Computed values

crystal, space group, case, experiment, functional, volume [Å³ per atom]
ZnSi2O5, Cmme, -, -, r2SCAN, 14.7
Se8S, C2, -, -, r2SCAN+rVV10, 26.6
GdAlO3, R-3c, -, "GdAlO3 (Pnma): volume = 10.38 Å³/atom (295 K, diffraction)", r2SCAN, 10.3
MgNi6Ge6, P6/mmm, -, -, r2SCAN, 13.2
ordered Sr0.25Ca1.75Ni, P1, -, -, r2SCAN, 29.9
Ca3Cu2O4F2, I4/mmm, -, -, r2SCAN, 12.3
ordered Mg0.5Zn0.5Se, R-3m, -1% isotropic strain within the (0001) plane, -, PET-MAD-S 1.6 (machine-learned potential), 19.5
BaPaNbO6, P-31c, -, -, r2SCAN, 17.1
UPd5Al2, I4/mmm, -, -, MACE-MPA-0 (machine-learned potential), 16.1
ScZr2Al, I4/mmm, -, -, optB88-vdW, 21.2
C7H9ClN4O4S, P-1, -, -, r2SCAN+rVV10, 10.1
LiIrTe2, R-3m, -, -, r2SCAN, 23.3
Sc2CI2, P-3m1, -1.5% isotropic strain within the (0001) plane, -, vdW-DF3-opt1, 22.0
SrPdP, I41md, -, -, r2SCAN, 21.7
Zr5TiN6, C2/m, -, -, PBEsol, 11.4
In2PSb, P-4m2, -, -, r2SCAN+SOC, 24.3
LaYRh, P21/c, -, -, r2SCAN, 30.4
Ag5In, P4/mmm, -, -, r2SCAN, 18.2
ilmenite-type CdSnO3, -, -, -, r2SCAN, 13.0
Sr16PdSn7O32, P2/m, -, -, r2SCANh, 14.6
Sr3Sb5, P-1, -, -, r2SCAN+rVV10, 33.1
WAlO4, C2/m, -, volume = 9.78 Å³/atom (diffraction), r2SCAN, 9.9
CaY3CuAu3Si4, P63/mmc, -, -, r2SCAN, 20.4
AgCuO2, P21/c, -, volume = 11.88 Å³/atom (diffraction), vdW-DF-cx, 11.2
YSc2Si4, Immm, -, -, HSE06, 18.3
ordered CdSiP0.5Sb0.5As, C2, -, -, SG4, 24.2
CdZn2STe2, Cm, -, -, r2SCAN, 27.5
TiPdNi2Ge2, P4mm, -, -, r2SCAN, 13.9
ordered Mg0.5Cd0.5S, P1, -, -, WC, 23.4
CoAl2SO8, Cmmm, -, -, HSE06, 8.3
CsIrF6, R-3, -, -, r2SCAN, 17.6
α-cristobalite SiO2, P41212, +1% biaxial strain in the (100) plane, unstrained SiO2 (P41212): volume = 14.27 Å³/atom (diffraction), PBEsol, 15.2